Calculated properties

| compound | symmetry | case | measured | method | remark | result |
|---|---|---|---|---|---|---|
| orthorhombic CaFeMo2O8 | Immm, #71 | - | - | r²SCAN+U | the magnetic order is undecided | net moment 0.3 μB per atom |
| cubic LiNdHoIn | F-43m, #216 | - | - | r²SCAN | 4f moments left out; the magnetic order is undecided | largest atomic moment 0.08 μB; magnetisation 0.03 T; size of the spin polarisation at Fermi level 4 %; lead of parallel spins over the best other order 0.0 meV per magnetic atom |
| 4H-ZnSe | P63mc | +3.6% biaxial strain in the (0001) plane, other dimensions held | unstrained ZnSe (cubic, F-43m): band gap 2.8 eV | PBE0@PBE | - | computed smallest direct gap 2.743 eV |
| trigonal YScInN3 | P3m1, #156 | - | - | r²SCAN | doubtful | hole mass (harmonic mean over directions) 0.437 m_e |
| CsTaS3 | Cmc21 | - | - | HSE | - | computed band gap 1.3 eV |
| orthorhombic LaThBeSi3 | Imm2, #44 | - | - | PBEsol with the coupling to phonons | - | Sommerfeld coefficient γ 6.02 mJ/(mol K²) |
| orthorhombic Sn2BiBr | Amm2, #38 | at a pressure of 1.5 GPa | - | LDA | doubtful: it relaxed to a cell whose proportions differ from the given one's by over 8% | density of states within about 0.2 eV of the Fermi level 0.413 states/eV per atom; mean Fermi velocity 7.555 10⁵ m/s |
| tetragonal CsFeO2 | P41212, #92 | double counting: following, kelvin: 600 | - | PBEsol+DMFT at 600 K, paramagnetic | - | paramagnet's gap by DMFT 3.8 eV; paramagnet's largest lasting local moment along one axis by DMFT 4.6 μB; largest instantaneous local moment along one axis by DMFT 4.66 μB |
| rhombohedral SrThN2 | R-3m, #166 | - | - | r²SCAN+rVV10 | - | computed band gap 1.1 eV |
| rhombohedral CaMgN | R3m, #160 | - | - | r²SCAN | - | energy of formation -0.7 eV per atom |
| rhombohedral Ag2Al5 | R-3m, #166 | - | - | GGA-PBE | - | density of states within about 0.4 eV of the Fermi level 0.354 states/eV per atom |
| hcp yttrium | P63/mmc, #194 | at a pressure of 1 GPa | Y (hcp, P63/mmc) at ambient pressure: Young's modulus 66.3 GPa (production-grade metal), C11 77.9 GPa (single crystal, 300 K); Y (hexagonal, P63/mmc) at ambient pressure: C12 28.5 GPa (single crystal, 298 K, adiabatic); Y (α, P63/mmc) at ambient pressure: shear modulus 25.5 GPa | GGA-PBEsol | - | density of states within about 0.2 eV of the Fermi level 1.925 states/eV per atom; mean Fermi velocity 2.598 10⁵ m/s; shear modulus (Hill average) 26.80 GPa; Young's modulus (Hill average) 67.04 GPa; elastic constant C11 78.61 GPa; elastic constant C12 25.16 GPa |
| tetragonal Nb2W2C3 | I4/mmm, #139 | - | - | SevenNet-0 (machine-learned potential) | - | elastic constant C44 48.83 GPa; Poisson's ratio (Hill average) 0.390; longitudinal speed of sound in a polycrystal 6.108 km/s; transverse speed of sound in a polycrystal 2.598 km/s; elastic Debye temperature 378.8 K |
| orthorhombic ScCuOTe | Pmm2, #25 | neutral vacancy on the scandium sublattice, pure-element reservoirs, 32-atom supercell | - | r²SCAN | doubtful: it includes the strain energy of another functional's geometry | defect formation energy 5.7 eV |
| orthorhombic LuBiF6 | Cmme, #67 | - | - | r²SCAN | - | density 7.49 g/cm³; cohesive energy 4.94 eV/atom |
| β-molybdenum diboride | - | +1% (0001) biaxial strain | unstrained MoB2 (P6/mmm): volume 8.14 Å³/atom (diffraction) | GGA-PBEsol | - | volume 9 Å³ per atom |
| tetragonal silicon (Si) | I-42d, #122 | NSP calculation | Si (cubic, Fd-3m): density 2300 kg/m³; Si (diamond, Fd-3m): cohesive energy 456 kJ/mol | GGA-PBE | - | density 2.58 g/cm³; cohesive energy 4.35 eV/atom |
| tungsten (W) | - | - | - | LDA | - | density of states within about 0.4 eV of the Fermi level 0.501 states/eV per atom |
| B2 YZn | Pm-3m | -1% biaxial strain in the (001) plane | unstrained YZn (β' (ordered beta-brass type), Pm-3m): resistivity 30 μΩ cm (single crystal, 298 K, approximate value) | GGA-PBEsol | - | resistivity at 300 K 66 μΩ cm |
| orthorhombic Ag2SrSiTe4 | I222, #23 | - | - | r²SCAN | - | volume 31 Å³ per atom |
| tetragonal CdPdF4 | I4/mcm, #140 | - | - | r²SCAN | - | net moment 0.0 μB per atom |
| orthorhombic BaBeAs2 | Imm2, #44 | - | - | GGA-PBE | - | volume 23 Å³ per atom |
| orthorhombic Sc3TiVSi5 | Ama2, #40 | - | - | GGA-PBE | - | energy of formation -0.7 eV per atom |
| rhombohedral magnesium metagermanate (MgGeO3) | R32, #155 | - | MgGeO3 (C2/c): volume 10.88 Å³/atom (293 K, diffraction) | r²SCAN | - | volume 10 Å³ per atom |